Calculated properties

alpha-Ta2C in P-3m1 / PET-OMATPES (a learned potential that was trained on r2SCAN), at its own relaxed structure and not DFT's / V/N: 13.8 Å³/atom [experimental value: volume 13.77 Å³/atom (293 K, diffraction)]
BaLi2Ga in R-3m / DFT (r2SCAN) / V/N: 27.0 Å³/atom
monoclinic Cu$_2$SbBr$_6$ in C2/m, no. 12 / r2SCAN+rVV10 / V/N: 29.1 Å³/atom
hexagonal Tm$_2$Fe$_{12}$P$_7$ in P-6, no. 174 / DFT (r2SCAN) / V/N: 12.4 Å³/atom
monoclinic Ca$_3$Ga$_2$O$_6$ in P2$_1$, no. 4 / hybrid DFT (HSE06) / V/N: 15.3 Å³/atom
triclinic MgMo$_9$Zn$_7$Al$_{18}$Ge in P1, no. 1 / OFR2 / V/N: 14.6 Å³/atom
orthorhombic Zn$_4$S$_3$Se in Pmm2, no. 25 / Stillinger-Weber (force field) / V/N: 20.7 Å³/atom
orthorhombic TaV$_3$Ge$_8$ in Immm, no. 71 / DFT (r2SCAN) / V/N: 14.9 Å³/atom
alpha-Li$_2$MnSnS$_4$ / DFT (r2SCAN) / V/N: 22.1 Å³/atom
orthorhombic SrYCuS$_3$ in Pnma, no. 62 / DFT (r2SCAN) / V/N: 21.8 Å³/atom
orthorhombic Ba$_{11}$InSb$_9$ in Iba2, no. 45 / r2SCAN+rVV10 / V/N: 39.2 Å³/atom
Y2PtAu in Fm-3m / DFT (r2SCAN) / V/N: 22.0 Å³/atom
rhombohedral Sr$_3$Pd$_7$B$_2$ in R-3m, no. 166 / DFT (r2SCAN) / V/N: 17.6 Å³/atom
cubic BaSrAuP in F-43m, no. 216 / PET-MAD-S 1.6 (machine-learned potential) / V/N: 28.5 Å³/atom
monoclinic Ba$_4$Bi$_2$RhIrO$_{10}$ in C2, no. 5 / DFT (r2SCAN) / V/N: 16.4 Å³/atom
trigonal Ag$_3$O in P-31m, no. 162 / DFT (r2SCAN) / V/N: 15.2 Å³/atom [experimental value: volume 15.16 Å³/atom (diffraction)]
CoAl$_{0.5}$Zr$_{0.5}$ in Pm-3m, no. 221, random solid solution / DFT (r2SCAN) / V/N: 14.0 Å³/atom
tetragonal MnCo$_3$Ga$_4$ in P4/mmm, no. 123 / DFT (LDA) / V/N: 11.5 Å³/atom
tetragonal Fe$_4$Ni$_3$ in I4/mmm, no. 139, [001] axis strained uniaxially by -1.2% / PET-OMat-S (machine-learned potential) / V/N: 11.3 Å³/atom
rhombohedral AuSnTe$_3$ in R3m, no. 160 / r2SCAN+rVV10 / V/N: 27.8 Å³/atom
monoclinic Mg$_2$Ge$_2$P$_3$As in Pm, no. 6, [001] axis strained uniaxially by -3% / hybrid DFT (HSE06) / V/N: 22.6 Å³/atom
OsPdAs in F-43m / optB88-vdW / V/N: 16.6 Å³/atom
In3Te2 in R-3m, at 1 GPa / DFT (PBEsol) / V/N: 29.0 Å³/atom
tetragonal CaY$_8$ in I4/mmm, no. 139 / DFT (r2SCAN) / V/N: 34.7 Å³/atom
Ti3Pd4 in I4/mmm / DFT (r2SCAN) / V/N: 15.5 Å³/atom
tetragonal SrPd$_2$SiP in I4mm, no. 107 / DFT (r2SCAN) / V/N: 18.0 Å³/atom
cubic Ho$_4$Sb$_3$Te in Pm-3m, no. 221 / r2SCAN+rVV10 / V/N: 28.7 Å³/atom
monoclinic YbYI$_5$ in C2/m, no. 12 / r2SCAN+rVV10 / V/N: 40.9 Å³/atom
orthorhombic CsKMgCl$_4$ in Pnma, no. 62 / DFT (r2SCAN) / V/N: 38.5 Å³/atom
rhombohedral YScIn$_2$N$_4$ in R3m, no. 160, [0001] axis strained uniaxially by -1% / DFT (r2SCAN) / V/N: 12.8 Å³/atom
VPdGeSi in Pmn21 / HISS / V/N: 14.4 Å³/atom
monoclinic CrSnTe$_3$ in P2$_1$/m, no. 11 / r2SCAN+rVV10 / V/N: 29.0 Å³/atom